Reported measurements

AuSn (NiAs type, P63/mmc, 4 atoms per cell) by measurement -> unit cell volume 89.38 Å³
W2C (ε-Fe2N type, P-31m, 9 atoms per cell, powder, sintered at 1920 K, composition about WC0.43-0.45, neutron diffraction) by measurement -> unit cell volume 110 Å³
SiO2 (β-quartz, P6222, Z = 3, high-temperature phase, listed with 575 C) by measurement -> unit cell volume 118 Å³
Ba2HoRuO6 (Fm-3m, Z = 4, diffraction) by measurement -> unit cell volume 580.5 Å³
CoSi (FeSi type (B20), P213, Z = 4) by measurement -> unit cell volume 87.68 Å³
CaFe2As2 (tetragonal, I4/mmm, Z = 2, 297 K) by measurement -> unit cell volume 175.9 Å³
C14H16N2O8Zn (P-1, 41 atoms per cell, 223 K, diffraction) by measurement -> unit cell volume 371.8 Å³
Sr2CoClO3 (P4/nmm, 14 atoms per cell, diffraction) by measurement -> unit cell volume 217.9 Å³
MgNi2P (Pnma, Z = 4, Guinier X-ray powder diffraction) by measurement -> unit cell volume 206.1 Å³
YbZn2P2 (P-3m1, Z = 1, diffraction) by measurement -> unit cell volume 95.09 Å³
ScAlAu2 (Fm-3m, Z = 4, polycrystal, powder X-ray diffraction) by measurement -> unit cell volume 277.9 Å³
HgI2 (P42/nmc, 6 atoms per cell, diffraction) by measurement -> unit cell volume 234.6 Å³
MnH4CSeN (Pbca, Z = 8, 293 K, diffraction) by measurement -> unit cell volume 786.5 Å³
H5C3NO (P21/c, Z = 4, 113 K, diffraction) by measurement -> unit cell volume 397.7 Å³
Ti4GeC3 (P63/mmc, 16 atoms per cell) by measurement -> unit cell volume 190.2 Å³
ErGaCo (Pnma, 12 atoms per cell, diffraction) by measurement -> unit cell volume 211.7 Å³
TiSe2 (P-3m1, Z = 1) by measurement -> unit cell volume 64.71 Å³
PtB (anti-NiAs type, P63/mmc, 4 atoms per cell) by measurement -> unit cell volume 39.69 Å³
Be13Mg (cF112, Fm-3c, Z = 8) by measurement -> unit cell volume 1052 Å³
Na3Fe2S4 (Pnma, 36 atoms per cell, diffraction) by measurement -> unit cell volume 756 Å³
BaMg2 (P63/mmc, Z = 4, diffraction) by measurement -> unit cell volume 410 Å³
Ce5B4C5 (Pna21, 112 atoms per cell, diffraction) by measurement -> unit cell volume 1757 Å³
BaV2TeO8 (P21/c, 48 atoms per cell, 293 K, diffraction) by measurement -> unit cell volume 722.7 Å³
Lu5Si3 (Mn5Si3 type, P63/mcm, Z = 2) by measurement -> unit cell volume 358.4 Å³